crystal, space group, case, method, remark, result, experiment
Ge5Sn, P3m1, "(11-20) facet, 4.1 Å film, hydrogen-capped", DFT-PBEsol, -, "distance between the slab's top and bottom atomic planes, not counting H 2.177 Å; smallest separation between two non-hydrogen atoms 2.431 Å", -
antifluorite lithium selenide, -, at 6 GPa, PET-OMat-S+D3(BJ) (machine-learned potential), -, volume 14.8 A^3/atom, Li2Se (Fm-3m) at ambient pressure: volume = 18.05 Å³/atom (diffraction)
TaNbRu2, P4/mmm, -, DFT-PBEsol, without LO-TO splitting, ω_max(Γ) 205 1/cm, -
Na2CdS2, P2/m, -, r2SCAN+rVV10, -, mass density 3.34 g cm⁻³; signed distance to the hull of all other phases (positive above) 7 meV per atom; cohesive energy 3.05 eV per atom, -
CaScSiH, P-6m2, -, DFT-PBE, -, electronic DOS in a window of about ±0.2 eV centered on the Fermi energy 0.126 states/eV per atom, -
TlOBr, R-3m, orbitals: Br O Tl, r2SCAN+rVV10, -, area-normalized exfoliation energy 15.9 meV Å⁻²; Br s-orbital character of the VBM in the freestanding monolayer 0.0 %; monolayer VBM Br(p) fraction 95 %; O s-orbital character of the VBM in the freestanding monolayer 0.0 %; monolayer VBM O(p) fraction 3 %; Tl s-orbital character of the VBM in the freestanding monolayer 0.0 %, -
LiCo3O4, Cmmm, -, r2SCAN+U, -, net spin moment 0.50 Bohr magnetons per atom, -
LiInI, P-1, -, DFT-r2SCAN, -, mass density 4.60 g cm⁻³; signed distance to the hull of all other phases (positive above) 90 meV per atom; cohesive energy 2.58 eV per atom; density of states at the Fermi level 0.20 per eV per atom, -
MgZr2Tl, P4/mmm, -, DFT-r2SCAN, -, signed distance to the hull of all other phases (positive above) 10 meV per atom, -
Ti5MoCu2, P4mm, -, r2SCAN+rVV10, -, net spin moment 0.00 Bohr magnetons per atom, -
Nb3CN2, I4/mmm, -, DFT-r2SCAN, -, minimum optical phonon frequency ω_min at the Γ point (imaginary modes negative) 127.3 1/cm, -
MgCdI4, R-3m, -, DFT-HSE06, -, computed electronic band gap 3.31 eV, -
Re3Te4Cl, P-1, -, r2SCAN+rVV10, -, mass density 9.02 g cm⁻³; cohesive energy 4.73 eV per atom, -
Sr3SnTe4, I4/mmm, "gap: HSE06, wavelength: 589, thickness: 500", "an independent-particle absorption spectrum with spin-orbit coupling (r2SCAN, with HSE06's shift)", -, computed absorption onset offset E_onset − Eg including SOC 0.02 eV; refractive index at 589 nm including spin-orbit coupling 2.67; optical birefringence at λ = 589 nm with spin-orbit interaction 0.161, -
NaTaP2, R-3m, -, DFT-r2SCAN, -, electronic DOS in a window of about ±0.2 eV centered on the Fermi energy 0.252 states/eV per atom; avg. Fermi velocity vF 5.533 10⁵ m/s, -
Rb3AgPdO4, Cmcm, -, DFT-HSE06, -, computed Eg (direct) 2.40 eV, -
Ga2SiTe, P3m1, "(11-20) surface, 4.1 Å film", DFT-PBE, -, computed Eg^dir 1.608 eV, -
RbAg3Br4, Pm-3m, -, DFT (LDA), doubtful: the gap is so narrow that the bands may be inverted, effective mass of electrons 0.19 mₑ, -
SmZn2Ge2, I4/mmm, -, "a learned potential, quasi-harmonic to first order, on a structure that the potential relaxed and DFT didn't", -, "average linear thermal expansion coefficient at room temperature (machine-learning potential) 18.8 10⁻⁶/K; Grüneisen parameter γ at room temperature (MLIP) 1.86; αV KT (300 K, ML potential) 3.92 MPa/K; linear thermal expansion coefficient along the a axis at room temperature from a machine-learning potential 15.1 10⁻⁶/K; linear thermal expansion coefficient along the b axis at room temperature from a machine-learned potential 15.1 10⁻⁶/K; MLIP-predicted c-axis CTE at room temperature 26.3 10⁻⁶/K", -
wurtzite zinc telluride, -, -, PET-OMAD-S (machine-learned potential), -, volume 28.0 A^3/atom, volume = 27.59 Å³/atom (diffraction)
HfTiGaC, P-3m1, -, linear response in PBEsol, -, dimensionless e-ph coupling constant 0.21, -
galena (lead sulphide), -, at 1.5 GPa, DFT-r2SCAN, -, computed Eg^dir 0.611 eV, "PbS (rocksalt, Fm-3m) at ambient pressure: smallest direct gap = 0.41 eV (300 K, direct)"
MgZn2Se2Te, P3m1, on the lattice of CdZn2Se2Te, DFT-PBE, -, effective mass of electrons 0.11 mₑ, -
UIrSn2, C2/m, -, DFT-PBE, -, mass density 11.75 g cm⁻³; signed distance to the hull of all other phases (positive above) 143 meV per atom; cohesive energy 5.19 eV per atom, -
OsAl2, I4/mmm, +1% biaxial strain in the (110) plane, SevenNet-l3i5 (machine-learned potential), -, volume 14.2 A^3/atom, -
hafnium diselenide, R-3m, -, optB86b-vdW, -, mass density 7.26 g cm⁻³, HfSe2 (P-3m1): density = 7.46 g/cm³
S5O4, I-4, -, rev-vdW-DF2, -, formation energy from the elements -0.57 eV per atom, -
CaP3O8F, P21, -, DFT-r2SCAN, -, net spin moment 0.00 Bohr magnetons per atom, -
"crystal of GaAs with zinc doping of 10^19.5 per cm³, thermally annealed at 400 °C following 500 °C growth at anion share 0.2 under hydrogen at 10^−1 bar", -, -, r2SCAN, -, base-10 logarithm of the hole concentration per cm³ 19.50; dopant supersaturation -0.0391 eV, -
AlB2-type tantalum diboride, -, -3% biaxial strain in the (11-20) plane, DFT-r2SCAN, -, minimum optical phonon frequency ω_min at the Γ point (imaginary modes negative) 390.1 1/cm; electron-phonon coupling constant λ 1.002; electronic mean free path at room temperature 6.990 nm, -
LaAl4, I4/mmm, -, DFT-r2SCAN, -, mass density 3.87 g cm⁻³; signed distance to the hull of all other phases (positive above) 5 meV per atom; cohesive energy 4.04 eV per atom; density of states at the Fermi level 0.50 per eV per atom, "density = 4.08 g/cm³ (tetragonal, X-ray density)"
Bi2ZrB2O8, R-3m, -, "r2SCAN, of the electrons alone, at long wavelengths", -, Δn 0.117; real part of the refractive index 2.430, -